Compound  Symmetry  Case  Theory  Remark  Result  observed
Co2YSi4  Pnma  -  r²SCAN  -  Vzz at the Y nucleus 4.39 ×10²¹ V/m²; EFG asymmetry (Y) 0.03  -
ZnHg3Te4  I-42m  -  r2SCAN+rVV10  -  Zn–Te nearest-neighbor distance 2.64 Å; Hg–Te nearest-neighbor distance 2.82 Å  -
ThCs2Br4Cl2  C2/m  -  r2SCAN+rVV10  -  Vzz at the Cl nucleus 2.12 ×10²¹ V/m²; EFG asymmetry (Cl) 0.68; size of the Cl NMR quadrupolar coupling CQ 4.20 MHz; highest Cl NQR frequency 2.25 MHz  -
AlCr2C MAX phase  -  -  PBEsol  -  modulus of rigidity (G) 146 GPa; E 353 GPa  shear modulus = 121 GPa (ceramic), Young's modulus = 288 GPa
Zr6CN2  P-31m  -  r²SCAN  -  modulus of rigidity (G) 77 GPa  -
CoSi2(111) on hexagonal BN(0001)  -  -  r2SCAN+rVV10 with HSE06 band edges  this method failed a lab check: a barrier's change between two metals on one substrate  Schottky barrier Φn 3.67 eV; Schottky barrier Φp 1.85 eV  -
Na2Cu4S3  C2/m  interstitial Cu, in the growth that favours it most  r2SCAN with HSE06 band edges  further charges may be stable  formation energy in the +1 charge state with the Fermi level at the valence band maximum 0.62 eV; formation energy in the -1 charge state with the Fermi level at the valence band maximum 1.99 eV  -
ZrSc3As4  Cmmm  -  r²SCAN  -  average interband ε₂ between 800 and 2500 nm 7.9  -
HfY3SrN5  P3m1  -  r²SCAN  -  net magnetic moment μ 0.0 μB per atom  -
NbLaSi3  P6_3/mmc  neutral niobium self-interstitial, simulation box of 30 atoms  HISS+SOC  -  average DOS within approximately ±0.4 eV of the Fermi level 0.310 states/eV per atom  -
Lu2(CN2)3  R-3c  C 1s core level  HSE06  -  core-electron binding energy (CEBE) measured from the VB top 284.44 eV  -
C12H12F3NO3S  P1  -  r2SCAN+rVV10  -  CBM effective mass 8.10 m₀  -
TaSrSbO6  P-31c  -  r²SCAN  -  modulus of rigidity (G) 46.6 GPa; E 121 GPa; ν 0.30; calculated density 6.17 g/cc; incompressibility K 87.3 GPa; universal elastic anisotropy index 1.3  -
K2HgO2(001) on a PdF4(010) substrate  -  -  r2SCAN+rVV10 with HSE06 band edges  -  barrier height for holes going from K2HgO2 to PdF4 1.12 eV; barrier height for electrons going from PdF4 to K2HgO2 1.45 eV  -
Y(0001) on YF3(001) (β-YF3 structure)  -  -  r2SCAN+rVV10  -  interfacial distance 1.98 Å  -
Ca2RhAl  R3m  -  r2SCAN+rVV10  -  Vzz at the Al nucleus 3.48 ×10²¹ V/m²; EFG asymmetry (Al) 0.00; size of the Al NMR quadrupolar coupling CQ 12.3 MHz; highest Al NQR frequency 3.70 MHz  -
GaPd4Ba2Sb3  P-4m2  -  r²SCAN  -  unscreened plasma energy of the conduction electrons 4.11 eV; lowest bare plasma energy over all polarisations 2.79 eV; ħω of the lowest plasmon 11.93 eV; Q_LSP (−ε′/ε″) at 633 nm 0.62; solar absorptance αs (opaque) 42 %; luminous transmittance of a 10 nm thick film 51 %  -
In3S2  C2/m  temperature: 900, bands: hse06, doping: 19  r2SCAN's bands fitted to HSE06's (with spin-orbit coupling)  -  Eg used (HSE06+SOC, < 0 for band overlap) 1.02 eV  -
SnMgAsP  I2_12_12_1  self-localized electron  r2SCAN+rVV10  no self-trapped carrier was found  self-trapping energy 0.00 eV  -
Te3Se  C2/m  -  r2SCAN+rVV10  -  ε2^inter(3 eV) 2.2; ε2^inter(5 eV) 0.82  -
Ag2MgSnTe4  I-42m  temperature: 300  Boltzmann equation in r2SCAN  -  isotropic average of the lattice thermal conductivity tensor at 300 K (Boltzmann transport, r2SCAN meta-GGA) 1.24 W m⁻¹ K⁻¹; lattice contribution to the thermal conductivity along the least conducting axis at 300 K, calculated by solving the BTE with the r²SCAN functional 1.04 W m⁻¹ K⁻¹; κL anisotropy (max/min) at 300 K from the r²SCAN phonon BTE 1.29; r2SCAN average phonon linewidth-to-frequency ratio at 300 K 4.5 %; coherence fraction κC/(κP + κC) at 300 K from r2SCAN BTE calculations 6.94 %  -
1T'-MoTe2(001) on top of CoSi(111)  -  -  r2SCAN+rVV10  -  ideal work of separation 1.80 J/m^2; d_min (film–substrate) 2.35 Å; work function difference (MoTe2 minus CoSi) -0.07 eV  -
Cs2HfF4Br2  C2/m  +2% biaxial strain in the (001) plane  r²SCAN  -  strain energy per atom 1.197 meV/atom; direction-averaged in-plane stress σip (positive for tension) 0.477 GPa  -
ThIr5(10-10) on top of CrB4(100)  -  -  r2SCAN+rVV10  -  ideal work of separation 5.44 J/m^2; d_min (film–substrate) 2.10 Å; work function difference (ThIr5 minus CrB4) 1.86 eV  -
VSiAs  P4/nmm  -  r²SCAN  metallic, and in good metals electrons carry most of the heat  electronic thermal conductivity from the Wiedemann–Franz law at 300 K 26 W m⁻¹ K⁻¹; ratio of bulk to shear moduli (K/G) 1.28; longitudinal elastic wave velocity (vl) 7.34 km s⁻¹; shear wave velocity 4.54 km s⁻¹; average sound velocity 5.00 km s⁻¹; ΘD 615 K; amorphous limit of the lattice thermal conductivity 1.6 W m⁻¹ K⁻¹  -
Sc2SbAsO6  R3m  +1.6% equibiaxial strain in (10-10), other strain components zero  PBEsol  -  lowest zone-center optical phonon frequency (negative if imaginary) 60.75 cm-1  -
ReMo4S9Te  Cm  ultrathin sheet, 1-layer slab  LDA  doubtful: it includes the strain energy of another functional's geometry  E_form -0.9 eV atom⁻¹  -
Zn2Mg6Y  P4/mmm  -  r²SCAN  -  ε2^inter(3 eV) 4.5; ε2^inter(5 eV) 2.4  -
Cs3Ba4(CO3)3F5  P63mc  -  r²SCAN  -  pressure shift rate of the highest-frequency vibrational mode 5.2 cm-1/GPa; mode gamma of the highest-energy phonon 0.15; minimum phonon Gruneisen parameter with a low-frequency cutoff of 50 cm-1 -0.3; bulk modulus 42 GPa  -
TiS  P6_3/mmc  copper atom occupying a titanium lattice site, sublattice concentration 1/18  HSE06  -  average DOS within approximately ±0.4 eV of the Fermi level 0.473 states/eV per atom  -
HfO2(210) (polar orthorhombic hafnia type) covered by Pd(111)  -  -  r2SCAN+rVV10 with HSE06 band edges  -  Schottky barrier Φn 3.39 eV  -
ZnSc3C  Pm-3m  -  HSE06  -  cell volume per atom 18 A^3/atom  -